First-principles data

With PET-OMAD-S (machine-learned potential), we obtain for cubic lithium zinc cadmium arsenide Li4Zn3CdAs4 (space group P-43m) a directionally averaged linear coefficient of thermal expansion (CTE) at 300 K of 16.07 10⁻⁶/K, a Grüneisen constant γ at 300 K of 1.266, an isobaric heat capacity at 300 K of 279.5 J/(mol K) and a third-law entropy at 298.15 K of 376.7 J/(mol K).
With PBEsol, quasi-harmonic to first order, at constant pressure, with the electrons' part, if any, we obtain for orthorhombic Ca-Pb-Sn compound CaPbSn (space group Cmcm) a constant-pressure heat capacity at 300 K calculated with PBEsol of 77.1 J/(mol K).
With DFT (PBEsol), we obtain for cubic Ta-Nb compound TaNb3 (space group Fm-3m) a directionally averaged linear coefficient of thermal expansion (CTE) at 300 K of 7.085 10⁻⁶/K, a Grüneisen constant γ at 300 K of 1.709, an isobaric heat capacity at 300 K of 100.56 J/(mol K) and a third-law entropy at 298.15 K of 147.64 J/(mol K).
With PBEsol, quasi-harmonic to first order, at constant pressure, with the electrons' part, if any, we obtain for hexagonal Ti3Nb2Si3C (space group P6_3/mcm) a constant-pressure heat capacity at 300 K calculated with PBEsol of 192.6 J/(mol K).
With a learned potential, harmonic, at constant volume, on a structure that the potential relaxed and DFT didn't, we obtain for hexagonal strontium beryllium oxide SrBe3O4 (space group P-62c) a MLIP harmonic CV(298 K) of 119.2 J/(mol K).
With DFT-LDA, we obtain for β-CsCl a directionally averaged linear coefficient of thermal expansion (CTE) at 300 K of 26.38 10⁻⁶/K, a Grüneisen constant γ at 300 K of 1.458, an isobaric heat capacity at 300 K of 50.74 J/(mol K) and a third-law entropy at 298.15 K of 99.92 J/(mol K). In the lab, CsCl (CsCl structure, Pm-3m) shows a linear thermal expansion coefficient of 45.6 10⁻⁶/K (270 K, optical interference). In the lab, CsCl (Pm-3m) shows a Grüneisen parameter of 1.97 (at normal volume (V/V0 = 1)). In the lab, CsCl (bcc, Pm-3m) shows a heat capacity of 52.5 J/(mol K) (298 K). In the lab, CsCl (cubic, Pm-3m) shows a standard entropy of 101.2 J/(mol K) (298 K).
Calculations on Mg10O10S (space group P2) with a learned potential, harmonic, at constant volume, on a structure that the potential relaxed and DFT didn't yield a MLIP harmonic CV(298 K) of 382 J/(mol K).
With a learned potential, quasi-harmonic to first order, at constant pressure, on a structure that the potential relaxed and DFT didn't, we obtain for rocksalt NiO a Cp at 300 K (MLIP) of 41.0 J/(mol K). Experimentally, it has a heat capacity of 44.4 J/(mol K) (at 298.15 K, from several heat-capacity studies).